First-principles data

Zn7P10 (space group Fdd2, #43), substitutional oxygen on the phosphorus site, site 16b at 0.08 0.25 0.21 | r2SCAN with HSE06 band edges | E(-1/+1) - E_VBM: 1.49 eV | E_CBM - E(-1/+1): 0.62 eV
Li2GeSe3 (space group Imm2, #44), bands: hse06, direction: fastest, kelvin: 300, field: 100, length: 50 | ensemble Monte Carlo (on r2SCAN's valleys corrected by HSE06) (remark: with couplings borrowed from higher states, still rising where the simulation ends) | peak drift velocity vp of electrons: 1.44 10⁷ cm/s
sodium tetratungstate (Na2W4O13) (space group C2/m, #12), conduction electrons | r2SCAN with spin–orbit coupling | absolute Seebeck coefficient S(T = 900 K) at doping level N = 1e+18 cm⁻³: -656 uV/K | absolute Seebeck coefficient S(T = 900 K) at doping level N = 1e+19 cm⁻³: -457 uV/K | absolute Seebeck coefficient S(T = 900 K) at doping level N = 1e+20 cm⁻³: -259 uV/K | absolute Seebeck coefficient S(T = 900 K) at doping level N = 1e+21 cm⁻³: -68 uV/K
ScCaBO4 (space group Pnma, #62) | r²SCAN | B0: 131 GPa
Ga3AuPd4Ba2 (space group P-4m2, #115) | r²SCAN | C11: 104 GPa | C12: 56.9 GPa | C13: 73.4 GPa | C33: 112 GPa | C44: 20.3 GPa | C66: 9.3 GPa
Hf3Ru4Al (space group R-3m) | r²SCAN | C11: 343 GPa | C12: 134 GPa | C13: 155 GPa | C33: 336 GPa | C44: 113 GPa | C14: 18.8 GPa
MoZnSr2O6 (space group I4/m, #87), oxygen vacancy, site 8h at 0.22 0.3 0, in the growth that favours it most | r2SCAN with HSE06 band edges (remark: further charges may be stable) | formation energy (charge +2, Fermi level at VBM): -5.13 eV | formation energy (charge +1, Fermi level at VBM): -2.37 eV
anhydrous lithium hydroxide (LiOH) (space group P4/nmm, #129) | r2SCAN+D4 | formation energy from the elements: -1.66 eV atom⁻¹ [expt.: formation enthalpy = -484.93 kJ/mol (298.15 K)]
Pt6Ni5Fe (space group Immm, #71) | r2SCAN with spin–orbit coupling | hardness parameter κ: 1.83 | theoretical limit of the magnetic energy product (BH)_max: 109 kJ/m³ | spin contribution to the magnetization: 0.74 T
zinc blende cadmium(II) telluride (space group F-43m, #216) | HSE06+D3 | formation energy from the elements: -0.47 eV atom⁻¹ [expt.: formation enthalpy = -93 kJ/mol (298 K, thermochemical tables)]
PdRhAs (space group P4/nmm, #129), +1.6% uniaxial strain along [100] | HSE | DOS within ~0.2 eV of EF: 0.129 states/eV per atom | E_strain: 1.802 meV per atom | uniaxial stress σ (positive in tension): 2.333 GPa
beryllium phosphorus nitride (BeP2N4) (space group I-4, #82) | r²SCAN | volumetric mass density: 3.31 g/cc | ΔE vs. competing phases: 105 meV per atom | cohesion energy: 4.99 eV atom⁻¹
In2GeSiO7 (space group Cm, #8), substitutional cadmium on the indium site, 1 in 6 | HSE | calculated largest gap near EF: 3.602 eV | calculated gap between the highest occupied and lowest unoccupied levels: 0.341 eV | total spin moment per cell: 1 Bohr magnetons | largest on-site spin moment: 0.268 Bohr magnetons
Ga3Pd5Sr2 (space group Ibam, #72) | r²SCAN | volume: 19.9 Å³/atom
YPtSn4 (space group Cmcm) | r²SCAN | intraband plasma frequency: 4.51 eV | Fermi velocity vF (rms): 6.65 ×10⁵ m/s | product of electrical resistivity ρ and carrier mean free path λ: 17.0 ×10⁻¹⁶ Ω m² | smallest intraband plasma frequency: 2.11 eV | largest principal value of ωp: 5.51 eV | figure of merit ρλ along the optimal transport axis: 11.8 ×10⁻¹⁶ Ω m²
In2YTlBr6 (space group R3, #146) | r2SCAN+rVV10 | formation energy from the elements: -1.30 eV atom⁻¹
Dy4Sb3 (space group I-43d, #220) | r²SCAN | E_ads(H) from r2SCAN: -1.285 eV | CO adsorption energy using the regularized-restored SCAN (r²SCAN) functional: -3.93 eV | difference in adsorption energy (H minus CO) at the r2SCAN level: 2.65 eV
tritin tetraoxide (Sn3O4) (space group P4_2/mbc, #135), substitutional carbon on the oxygen site, site 8h at 0.1 0.62 0, in the growth that favours it most | r2SCAN with HSE06 band edges (remark: further charges may be stable) | energy of defect formation with the Fermi level at the gap centre: 3.33 eV
Ti4NbRu5 (space group P4/mmm) | r²SCAN | C11: 418 GPa | C12: 130 GPa | C13: 151 GPa | C33: 416 GPa | C44: 92.0 GPa | C66: 94.3 GPa
Zr4GeC2Bi (space group P-6m2, #187) | r²SCAN | modulus of rigidity: 75.3 GPa | elastic modulus (E): 191 GPa | Poisson's ratio σ: 0.27 | volumetric mass density: 7.87 g/cc | K: 136 GPa | universal anisotropy index A^U: 0.06
AgZrGe2 (space group P4/nmm, #129) | OFR2 | formation energy from the elements: -0.41 eV atom⁻¹
MgSn (space group R-3m) | r²SCAN | minimum Mg–Sn interatomic distance: 3.02 Å
SnZnAg2Te3S (space group Cm, #8), conduction electrons | HSE06 with spin–orbit coupling | absolute Seebeck coefficient S(T = 300 K) at doping level N = 1e+18 cm⁻³: -212 uV/K | absolute Seebeck coefficient S(T = 300 K) at doping level N = 1e+19 cm⁻³: -97 uV/K | absolute Seebeck coefficient S(T = 300 K) at doping level N = 1e+20 cm⁻³: -57 uV/K
SrAu8Bi3 (space group P3m1) | r²SCAN | (ρλ)_max (worst transport axis): 48.2 ×10⁻¹⁶ Ω m²